Calculated properties

| Compound | Symmetry | System | Method | Remark | Result | experiment |
|---|---|---|---|---|---|---|
| T-YNbO₄ | - | hole transport | r2SCAN + SOC | - | thermoelectric power (TEP) at 600 K with doping of 1e+18 per cubic centimetre 812 μV/K; thermoelectric power (TEP) at 600 K with doping of 1e+19 per cubic centimetre 613 μV/K; thermoelectric power (TEP) at 600 K with doping of 1e+20 per cubic centimetre 415 μV/K; thermoelectric power (TEP) at 600 K with doping of 1e+21 per cubic centimetre 219 μV/K | - |
| triclinic Ca₁₆PN₈F₇ | P1̄, No. 2 | - | HSE06 | the magnetic order is undecided | maximum on-site magnetic moment 0.54 μ_B; saturation magnetisation μ_0M_s 0.00 T | - |
| tetragonal RbCuF₃ (rubidium copper fluoride) | P4/mbm, No. 127 | - | r2SCAN shifted to the HSE06 gap | - | n(0) 1.61; optical permittivity ε_opt 2.61; n at 589 nm 1.65; Δn (long-wavelength limit) 0.038; Δn at 589 nm 0.040; Abbe number Vd 24 | - |
| orthorhombic Y₂AgSe (yttrium silver selenide) | Cmcm, No. 63 | - | r2SCAN | - | bare intraband plasma frequency ħω_p 3.10 eV; smallest principal value of unscreened ħω_p 1.92 eV; first (lowest) plasmon energy 12.16 eV; localized surface plasmon resonance quality factor −ε1/ε2 at 633 nm 0.74; solar absorptance of an opaque sample 45 %; visible transmittance T_vis at a film thickness of 10 nm 58 % | - |
| tetragonal Zn-In-Ga compound Zn₂InGa₂ | I4/mmm, No. 139 | - | r2SCAN | - | mean atoms-in-molecules (AIM) basin volume for Zn 16.6 Å^3; mean atoms-in-molecules (AIM) basin volume for In 23.2 Å^3; mean atoms-in-molecules (AIM) basin volume for Ga 18.0 Å^3 | - |
| trigonal Sn₂PbSi (tin lead silicide) | P3m1, No. 156 | on the lattice of Sn2GeSi | PET-OMat-S (machine-learned potential) | without LO-TO splitting | highest optical phonon frequency at Γ 461 cm-1 | - |
| Ba2Pd4CuSn3 | P-4m2 | - | r2SCAN | - | ρλ along the worst axis 33.3 ×10⁻¹⁶ Ω m² | - |
| Sb2TeSe2 | R3m | temperature: 300 | Boltzmann equation in the hybrid HSE06+D3 | - | mean phonon thermal conductivity at 300 K from Boltzmann transport with the HSE06 hybrid functional 1.43 W/(m·K); HSE06-BTE phonon thermal conductivity at 300 K, minimised over all directions 0.85 W/(m·K); κph anisotropy ratio (max/min, 300 K, HSE06-BTE) 2.03; HSE06-BTE average phonon linewidth normalized by frequency at 300 K 4.56 %; off-diagonal share of the lattice thermal conductivity at 300 K in an HSE06 BTE calculation 14.82 % | - |
| tetragonal Y₂Rh₅SnB₂ (yttrium rhodium tin boride) | P4/mbm, No. 127 | - | r2SCAN | - | minimum Rh–B interatomic distance 2.25 Å; minimum Y–B interatomic distance 2.74 Å; minimum Rh–Sn interatomic distance 2.78 Å | - |
| monoclinic Ba₂ScNpO₆ (barium scandium neptunium oxide) | C2/m, No. 12 | - | r2SCAN | - | V/N 15.2 Å^3/atom | - |
| hexagonal Hf₄InAlC₂ (hafnium indium aluminum carbide) | P6̄m2, No. 187 | - | r2SCAN | metallic, and in good metals electrons carry most of the heat | Pugh's ductility index (B/G) 1.32; longitudinal wave velocity 5.16 km/s; sound velocity vT (shear mode) 3.17 km/s; mean sound speed 3.50 km/s; Debye temperature θD 404 K; κL,min 0.96 W/(m·K) | - |
| aluminate sodalite Sr₄Al₆O₁₂S | - | Sn-for-Al substitution (SnAl), 1 in 12 | r2SCAN | - | computed width of the largest electronic gap close to EF 2.510 eV; computed highest occupied to lowest unoccupied eigenvalue gap 0.256 eV | - |
| tetragonal CaPbSe₂ (calcium lead selenide) | I4₁/amd, No. 141 | - | HSE06 with spin-orbit coupling where it matters | - | average electron effective mass 0.23 m_0 | - |
| sulvanite Cu3NbSe4 | P-43m | - | SCAN | - | computed Eg (direct) 1.98 eV | smallest direct gap = 2.45 eV (powder, optical absorption) |
| Ti₃Cu electrode on a-HfSiO₄ | - | - | r2SCAN with HSE06 band edges | a learned potential made the glass; doubtful | hole barrier height 4.86 eV | - |
| orthorhombic Sr-Rh-Cu compound Sr₂RhCu₂ | Immm, No. 71 | - | r2SCAN | - | compression modulus 55 GPa | - |
| Aurivillius-phase SrBi₂Ta₂O₉ | Cmc2₁, No. 36 | Ti-for-Ta substitution (TiTa), in the growth that favours it most | r2SCAN with HSE06 band edges | further charges may be stable | formation energy with the Fermi level at midgap 0.32 eV | - |
| orthorhombic Ba-Ca-Bi compound Ba₂CaBi₂ | Cmc2₁, No. 36 | at 300 K | r2SCAN+rVV10 | - | a-axis κph within one 100 nm crystallite 0.97 W/(m·K); b-axis lattice thermal conductivity of a single 100 nm grain 0.59 W/(m·K); lattice thermal conductivity along the c axis within a single 100 nm grain 0.76 W/(m·K) | - |
| hexagonal YCu₅(112̄1)/monoclinic Pt₅Se₄(001) interface | - | - | r2SCAN+rVV10 | - | interface separation energy 2.27 J m-2; minimum atom–atom distance between film and substrate 2.38 Å; work function difference (film minus the substrate) -1.41 eV | - |
| D023-ZrGa3 | I4/mmm | - | r2SCAN | - | electronic DOS at the Fermi energy 0.21 per eV per atom | - |
| tetragonal Pd-Au-Zn compound Pd₂AuZn₃ | P4/mmm, No. 123 | +1.5% biaxial strain in the (001) plane | PBEsol | without LO-TO splitting | highest optical phonon frequency at Γ 201 cm-1 | - |
| MnSc2NpO8 | Cmmm | - | r2SCAN | - | net magnetic moment μ 0.00 Bohr magnetons per atom | - |
| Ga5BSb6 | Pmm2 | - | r2SCAN | - | V/N 26.8 Å^3/atom | - |
| cubic GaN(110)/cubic GaAs(110) heterojunction | - | - | r2SCAN+rVV10 with HSE06 band edges | this method missed its lab check | hole barrier from the film into the substrate -1.76 eV; electron barrier from the substrate into the film -0.06 eV | the interface of GaAs with GaN (cubic): conduction band offset = 0.9 eV (GaN's edge is the higher, film, approximate, from thermionic fit to SIS diode data, temperature-dependent I-V); the interface of GaN with GaAs (cubic): valence band offset = 1.84 eV (in size) |
| monoclinic KSr₂LaSe₄ (potassium strontium lanthanum selenide) | P2/m, No. 10 | - | HSE06 | - | computed Eg (direct) 2.20 eV; computed band gap in the presence of spin-orbit coupling 2.06 eV; computed Eg^dir (with SOC) 2.06 eV | - |
| monoclinic Ag₂PdO₂ (silver palladium oxide) | C2/m, No. 12 | - | r2SCAN + SOC | - | hole-band spin splitting 0.00 meV; coefficient α of the SOC-induced valence-band spin splitting 0.00 eV Å; spin-splitting energy ΔE (CB) 0.00 meV; CB spin-splitting coefficient α 0.00 eV Å | - |
| monoclinic CoRhTiSe₄ (cobalt rhodium titanium selenide) | Cm, No. 8 | - | r2SCAN | without LO-TO splitting | highest optical phonon frequency at Γ 321 cm-1 | - |
| tetragonal GdRu₂Si₂ (gadolinium ruthenium silicide) | I4/mmm, No. 139 | - | r2SCAN | - | free-carrier plasma frequency 4.73 eV; RMS Fermi velocity 5.65 ×10⁵ m/s; ρ0λ product 13.0 ×10⁻¹⁶ Ω m²; ħω_p,min 4.14 eV; largest principal plasma frequency 5.73 eV; ρ × λ (best axis) 9.19 ×10⁻¹⁶ Ω m² | - |
| monoclinic Ag₅TeO₅ | C2/m, No. 12 | - | r2SCAN | - | free-carrier plasma frequency 1.86 eV; RMS Fermi velocity 5.20 ×10⁵ m/s; ρ0λ product 75.6 ×10⁻¹⁶ Ω m²; ħω_p,min 0.73 eV; largest principal plasma frequency 2.97 eV; ρ × λ (best axis) 29.7 ×10⁻¹⁶ Ω m² | - |
| rhombohedral MgNi₄O₈ (magnesium nickel oxide) | R3̄m, No. 166 | - | r2SCAN+U | - | phonon mean free path at 50% cumulative lattice thermal conductivity at 600 K (BTE, r2SCAN+U) 28.4 nm; 4-phonon to total scattering rate ratio τ_4ph⁻¹/τ_tot⁻¹ for heat-carrying modes (phonon BTE, r2SCAN+U, 600 K) 6.4 % | - |
| Ba2SiS4 | Pnma | at 300 K | r2SCAN+rVV10 | - | a-axis lattice thermal conductivity 0.55 W/(m·K); LTC along the b-axis 0.60 W/(m·K); κL,c 0.44 W/(m·K) | - |
| orthorhombic RuAs₂(010)/cubic AlP(110) heterojunction | - | - | r2SCAN+rVV10 with HSE06 band edges | - | hole barrier from the film into the substrate 0.13 eV; electron barrier from the substrate into the film -1.13 eV | - |